Simulation summary

compound  method  bulk elastic modulus [GPa]  observed
NaCl-type PuSe  DFT-PBEsol  76  bulk modulus = 98 GPa (high-pressure experiment)